Simulation summary

Ca2P2Zn (Cmc21), holes
functional: HSE06 + spin-orbit coupling
thermopower at 900 K for a doping level of 1e+18 cm⁻³: 662 uV/K
thermopower at 900 K for a doping level of 1e+19 cm⁻³: 465 uV/K
thermopower at 900 K for a doping level of 1e+20 cm⁻³: 274 uV/K
thermopower at 900 K for a doping level of 1e+21 cm⁻³: 117 uV/K

Ca6Ga5Zn (Cmmm)
functional: DFT-r2SCAN
number of 3d electrons per zinc atom in filled states: 10
band center ε_3d − EF of occupied Zn states: -7.25 eV
number of 4s electrons per gallium atom in filled states: 1.6
band center ε_4s − EF of occupied Ga states: -5.83 eV
number of 4p electrons per gallium atom in filled states: 2.8
band center ε_4p − EF of occupied Ga states: -1.42 eV

α-PbO2-type SnO2 (Pbcn), +2.4% biaxial strain in the (001) plane, other dimensions held
functional: HSE12
calculated energy band gap: 3.14 eV
experimental value: SnO2 (Pbcn): band gap 3.74 eV (film, optical transmission)

L1₂-ordered AgPt3, absolute temperature 300 K
functional: DFT-r2SCAN
third-order anharmonic force in classically sampled thermal configurations as a percent of the harmonic force: 16
four-phonon percentage of the total scattering rate of heat-carrying phonons: 9
tunnelling contribution as a percentage of thermal conductivity: 3

AlInLa2O6 (R-3), constrained to the La2ScAlO6 lattice
functional: HSE12s
photon energy at which the absorption coefficient reaches 10 μm⁻¹: 6.800 eV
589 nm reflectivity: 11.13 %
real refractive index (589 nm): 2.001
absorption index k at 589 nm: 0.000
real refractive index (193 nm): 2.552
absorption index k at 193 nm: 0.000

silver(111) bonded to B-type pentoxide-structured tantalum pentoxide (110)
functional: r2SCAN+rVV10
interlayer distance at the interface: 2.27 Å

CeMg2P2 (P-3m1)
functional: DFT-r2SCAN
R at λ = 450 nm: 32 %
R at λ = 550 nm: 21 %
R at λ = 633 nm: 19 %
R at λ = 650 nm: 20 %

C2P2TiV3 (P3m1)
functional: DFT-HSE06
lowest optical phonon frequency at Γ (imaginary shown as negative): 173.3 cm⁻¹

Sc4ZrO (C2/c), (100) surface, ending in half a plane of O over Sc
functional: DFT-r2SCAN
surface formation energy: 1.38 J m⁻²

C2H8N2 (P21/c), 1 GPa
functional: DSH
calculated energy band gap: 8.12 eV

CsRb2Br3 (P-3m1)
functional: r2SCAN+rVV10
valence-band hole effective mass within the ab plane: 3.3 m₀
hole effective mass along the c axis: 3.9 m₀

Co7V (P-6m2)
functional: r2SCAN + spin-orbit coupling
V orbital moment for magnetization along the c axis: -0.022 μB
V orbital magnetic moment (spin quantization axis along a): -0.022 μB

C12H14Cl2O4 (C2/c)
functional: r2SCAN+rVV10
formation energy from the elements: -0.28 eV/atom

BaCs2Cu2F7 (I4/mmm)
functional: DFT-r2SCAN
me* in the ab plane: 4.6 m₀

InPtZn2 (P63/mmc)
functional: DFT-r2SCAN
volume-normalized absorption cross section of a small nanosphere in water (400–700 nm): 12 μm²/μm³
volume-normalized absorption cross section of a small nanosphere in water (700–1350 nm): 6.8 μm²/μm³

hexagonal LaGa2(0001) deposited on cubic YMg(110), fit 2
functional: r2SCAN+rVV10
W_sep: 2.51 J m⁻²
minimum interfacial distance: 2.80 Å
contact potential difference (CPD): 0.529 eV